{"compound": "TaW2Mo", "space_group": "Imm2", "system": "neutral Ta vacancy, 36-atom cell, from the pure elements", "method": "BEEF-vdW", "remark": "doubtful: it includes the strain energy of another functional's geometry", "formation energy [eV]": 4.6}
{"compound": "Fe1 Hf1 O9 Ru1 Sr3", "space_group": "P3m1", "method": "DFT-LDA", "magnetic moment [μB/atom]": 0.3}
{"compound": "La2 Rh4 Sb3 Y1", "space_group": "P-4m2", "method": "r2SCAN meta-GGA", "net spin moment (with spin-orbit coupling) [μB per formula unit]": 0.89}
{"compound": "Immm Na2PtO2(010) on P42/mnm MgSb2O6(100), fit 2", "method": "r2SCAN+rVV10 with HSE06 band edges", "valence offset (film less substrate) [eV]": 2.70, "conduction offset (film less substrate) [eV]": 2.61}
{"compound": "Zr6TiIn", "space_group": "P4/mmm", "method": "r2SCAN meta-GGA", "electrons per atom (filled shells, In 5p)": 2.6, "band centre from the Fermi level (filled shells, In 5p) [eV]": -2.24}
{"compound": "Al3 In2 La3 Rh1", "space_group": "P-62m", "method": "r2SCAN meta-GGA", "mean Bader basin volume (La) [Å³]": 24.0, "mean Bader basin volume (Rh) [Å³]": 28.4, "mean Bader basin volume (In) [Å³]": 32.2, "mean Bader basin volume (Al) [Å³]": 19.5}
{"compound": "Ba3 Ni1 O9 Ru2", "space_group": "P63/mmc", "system": "at T = 300 K", "method": "r2SCAN+U", "lattice thermal conductivity (a) [W/(m K)]": 3.9, "lattice thermal conductivity (b) [W/(m K)]": 3.9, "lattice thermal conductivity (c) [W/(m K)]": 3.6}
{"compound": "Al1 Ir1 O4", "space_group": "Cmmm", "method": "HSE06 hybrid DFT", "computed band gap [eV]": 1.1}
{"compound": "Ge2 Nb1 Ti2", "space_group": "P4/mbm", "method": "r2SCAN meta-GGA", "quadrupole coupling size (Nb) [MHz]": 10.3, "highest NQR line (Nb) [MHz]": 1.71, "field gradient Vzz (Ge) [×10²¹ V/m²]": -6.82, "field gradient's asymmetry (Ge)": 0.73, "quadrupole coupling size (Ge) [MHz]": 32.3, "highest NQR line (Ge) [MHz]": 5.15}
{"compound": "Hf2ZnGa", "space_group": "Amm2", "method": "r2SCAN meta-GGA", "elastic constant (C44) [GPa]": 83.0, "elastic constant (C55) [GPa]": 84.9, "elastic constant (C66) [GPa]": 130}
{"compound": "rhombohedral graphite (carbon)", "space_group": "R-3m", "system": "uniaxially strained by +1.2% along [1-100]", "experimental value": "unstrained C (R-3m): volume 8.74 Å³/atom (diffraction)", "method": "GFN1-xTB (tight binding)", "volume [Å³/atom]": 9}
{"compound": "TaNbWSi6", "space_group": "P2", "method": "DFT (PBEsol)", "remark": "without LO-TO splitting", "highest zone-center phonon [cm-1]": 425}
{"compound": "Ga2O3", "space_group": "R-3", "experimental value": "Ga2O3 (β, C2/m): smallest direct gap 4.9 eV (ARPES)", "method": "HSE06 hybrid DFT", "computed least direct gap [eV]": 4.35}
{"compound": "Ca3 Mn1 O6 Zn1", "space_group": "R-3c", "method": "r2SCAN+U", "rms displacement at 298 K (Ca, c) [Å]": 0.074, "rms displacement at 298 K (Ca, perpendicular to c) [Å]": 0.075, "rms displacement at 298 K (Zn, c) [Å]": 0.062, "rms displacement at 298 K (Zn, perpendicular to c) [Å]": 0.090, "rms displacement at 298 K (Mn, c) [Å]": 0.054, "rms displacement at 298 K (Mn, perpendicular to c) [Å]": 0.059}
{"compound": "Cu4 K1 Mg1 O13 V3", "space_group": "P21/m", "method": "r2SCAN meta-GGA", "electron density of states mass [m_e]": 13, "effective density of conduction states at 300 K [per cm³]": 1.2e+21, "distance to the next conduction band of its spin [eV]": 0.00, "hole mass [m_e]": 17, "hole density of states mass [m_e]": 9.0, "effective density of valence states at 300 K [per cm³]": 6.8e+20}
{"compound": "In1 Pt2 Y2", "space_group": "Immm", "method": "DFT-LDA", "volume [Å³/atom]": 21}